[r²SCAN] gamma''-NbNi3, uniaxial [001] strain of +1%: softest optical mode frequency at q = 0 (negative if unstable) = 175.7 1/cm
[HSE06] K4MgP14 (P-1): calculated band-gap energy = 2.84 eV
[r2SCAN+SOC] Pd3P2Se6S2 (P-3m1) (remark: The undoped crystal's own electrons and holes change the coefficient by 10 μV/K or more up to 10¹⁸ per cm³ at 900 K, and the second set's often at heavier doping and lower temperature too. Those values hang on the gap, and on giving electrons and holes the same relaxation time. r2SCAN usually makes a gap too narrow. HSE06 gives these bands a gap of 2.07 eV): σ_aa/τ at zero doping and T = 900 K = 0.0028 ×10¹⁸ per Ω m s, undoped conductivity σ along lattice vector c divided by scattering time τ at 900 K = 0.00088 ×10¹⁸ per Ω m s
[r²SCAN] Pd6ZnIn3 (No. 11): ω_p = 5.20 eV, root mean square (RMS) electron velocity on the Fermi surface = 7.15 ×10⁵ m/s, ρ·λ = 14.0 ×10⁻¹⁶ Ω m², smallest principal plasma frequency = 4.34 eV, maximum Drude plasma frequency = 6.17 eV, best-axis ρλ = 10.1 ×10⁻¹⁶ Ω m²
[r²SCAN] Cu8O8(NO3) (No. 42): volumetric mass density = 5.52 g/cc
[r2SCAN+rVV10] F-43m GaAs(110) on P-3m1 Mg3Sb2(0001): ideal work of separation = 0.813 J/m2, closest atomic contact across the interface = 2.57 Å, interface dipole potential = 1.24 eV
[r²SCAN] LaAuSi3 (No. 10): number of 5d electrons per lanthanum atom in filled states = 2.3, centre of gravity of the occupied La 5d states with respect to the Fermi energy = -2.93 eV, number of 4f electrons per lanthanum atom in filled states = 0.2, centre of gravity of the occupied La 4f states with respect to the Fermi energy = -2.06 eV, number of 5d electrons per gold atom in filled states = 9.5, centre of gravity of the occupied Au 5d states with respect to the Fermi energy = -5.98 eV
[AM05] RbK2TaSe4 (No. 121): hole conductivity effective mass (directional harmonic mean) = 1.394 m₀, highest zone-center phonon frequency of the computed cell = 273.4 1/cm
[r²SCAN] BaCaAgZn (F-43m): free-carrier plasma energy without interband screening = 4.27 eV, lowest plasmon energy ħω_pl = 3.86 eV, width Δ(ħω) of the transparency band above the plasmon = 0.00 eV, plasmonic FOM (−Re ε/Im ε) at 633 nm = 0.33, opaque-surface solar absorptance α_sol = 39 %, visible transmittance T_vis at a film thickness of 10 nm = 46 %
[r²SCAN] Pd4ZnAl3 (No. 146): E_form = -0.81 eV per atom
[r2SCAN+rVV10] CoTe2 (P63mc): magnetization M = 0.00 μB/atom
[HSE06] GaAlSb2 (No. 160), carriers: electrons, level: amset-hse06, length: 16, thickness: 5, oxide: 1, gates: 2, supply: 0.7, off: -8 (remark: with a gap too narrow to bar tunnelling): sub-threshold swing S of the n-type device = 67 mV per decade, NMOS DIBL = 47 mV/V
[r²SCAN] V3Sb(PO4)6 (No. 1): distance between the nearest phosphorus and oxygen atoms = 1.50 Å, distance between the nearest vanadium and oxygen atoms = 1.81 Å, distance between the nearest antimony and oxygen atoms = 1.95 Å
[GGA-PBEsol] Ag3PS4 (No. 121), (001) in-plane biaxial strain of -2%: strain energy per atom = 2.849 meV atom⁻¹, mean in-plane stress (negative in compression) = -1.079 GPa
[r²SCAN] Pt5Ga3/3C-SiC (110) metal-semiconductor junction: interface energy = 0.65 J/m2
[r²SCAN] V2CoRh9 (No. 123): distance between the nearest vanadium and rhodium atoms = 2.61 Å, shortest Rh–Rh distance = 2.65 Å, distance between the nearest cobalt and rhodium atoms = 2.67 Å
[HSE06] Zr6MnS2 (No. 157), neutral point defect Mn_S, 27 atoms/cell (remark: doubtful): total magnetic moment per cell = 10.09 Bohr magnetons
[r2SCAN+rVV10] KBiHgSe3 (P21/m): E_form = -0.66 eV per atom
[LDA] Mo2N (No. 166): volume = 11.5 A^3/atom [lab value: Mo2N (I41/amd): volume = 11.76 Å³/atom (diffraction)]
[r²SCAN] Sr2Pd3As5 (No. 72): ρλ figure of merit along the worst transport axis = 46.3 ×10⁻¹⁶ Ω m²
[r2SCAN+rVV10 and r2SCAN] AgPSe2 (No. 19) (remark: signs depend on the cell's orientation): d14 = -1.8 pC/N, d25 = -4.4 pC/N, d36 = -6.1 pC/N
[r²SCAN] Pr3Ni4Ga2 (No. 12): E_form = -0.47 eV per atom
[LDA] SnSi2Ge3 (No. 119), uniaxial [001] strain of -1%: calculated minimum direct band gap = 0.175 eV
[GGA-PBEsol] PdAu4In, (100) slab, slab thickness of about 9 Å, indexed in the ordered cell, Au atoms nearest the surface replaced with Cu: mean nearest-neighbour (NN) spacing = 2.553 Å, thickness t measured between outermost atomic centres = 6.385 Å, distance from a substituted site to the nearest host atom in the film = 2.526 Å